Computed values

When SrBeGe2O6 (C2/c, No. 15) is calculated with DFT-r2SCAN, the formation enthalpy is -2.4 eV/atom.
As measured, NiPt (P4/mmm) has a formation enthalpy of -19 kJ/mol (298 K, calorimetry). We ran DFT-r2SCAN on NiPt (P-3m1, No. 164) and found that its formation enthalpy is 0.0 eV/atom.
We ran DFT-r2SCAN on ZnAlAsS (Pca21, No. 29) and found that its formation enthalpy is -0.8 eV/atom.
When CrPSeS3 (C2/m, No. 12) is calculated with r2SCAN+rVV10, the formation enthalpy is -0.6 eV/atom.
We ran r2SCAN+U on Sc7V9O24 (P1, No. 1) and found that its formation enthalpy is -3.1 eV/atom.
When La3Pd4Sn4 (Immm) is calculated with DFT-r2SCAN, the formation enthalpy is -0.8 eV/atom.
We ran DFT-r2SCAN on AgPbSeF (P4/nmm, No. 129) and found that its formation enthalpy is -1.2 eV/atom.
We ran r2SCAN+rVV10 on Ca4Ge4O11 (P1, No. 1) and found that its formation enthalpy is -2.4 eV/atom.
We ran DFT-r2SCAN on K2SnS3 (Pnma) and found that its formation enthalpy is -1.1 eV/atom.
When MgCdTe2 (P-4m2) is calculated with r2SCAN+rVV10, the formation enthalpy is -0.8 eV/atom.
When MgCu2SnSeTe3 (Cm, No. 8) is calculated with DFT (LDA) (remark: doubtful: it includes the strain energy of another functional's geometry), the formation enthalpy is -0.3 eV/atom.
When MgCu2SiS4 (I-42m, No. 121) is calculated with DFT-PBEsol, the formation enthalpy is -0.8 eV/atom.
When Bi2CuSnS5 (Cmc21, No. 36) is calculated with DFT-r2SCAN, the formation enthalpy is -0.4 eV/atom.
In the lab, La2O3 (A-type hexagonal, P-3m1) shows a formation enthalpy of -1793.7 kJ/mol, or -3.7181 eV/atom. We ran AM05 on lanthanum oxide (La2O3) (R-3c, No. 167) and found that its formation enthalpy is -3.4 eV/atom.
When BaCaRhGa (R3m) is calculated with r2SCAN+rVV10, the formation enthalpy is -0.5 eV/atom.
When MgAg2ZnIn (P3m1, No. 156) is calculated with DFT-r2SCAN, the formation enthalpy is -0.1 eV/atom.
When CuAu6In2 (P42/mnm, No. 136) is calculated with DFT-r2SCAN, the formation enthalpy is -0.1 eV/atom.
When Ti3BiN (Cmcm) is calculated with DFT-r2SCAN, the formation enthalpy is -0.9 eV/atom.
When Cd2Si2SbPAs2 (C2) is calculated with PET-OMat-S+D3(BJ) (machine-learned potential), the formation enthalpy is 0.0 eV/atom.
We ran r2SCAN+rVV10 on HfTiSnS6 (Cm, No. 8) and found that its formation enthalpy is -1.3 eV/atom.
When Sc2ZrRh3 (Cmmm) is calculated with DFT-r2SCAN, the formation enthalpy is -1.0 eV/atom.
We ran DFT (LDA) on KLaO2 (P63/mmc, No. 194) (remark: doubtful: it includes the strain energy of another functional's geometry) and found that its formation enthalpy is -3.0 eV/atom.
When Cu2MnSnS4 (Fmm2) is calculated with DFT-HSE06, the formation enthalpy is -0.6 eV/atom.
We ran r2SCAN+rVV10 on CsAg6Cl12 (R-3, No. 148) and found that its formation enthalpy is -0.8 eV/atom.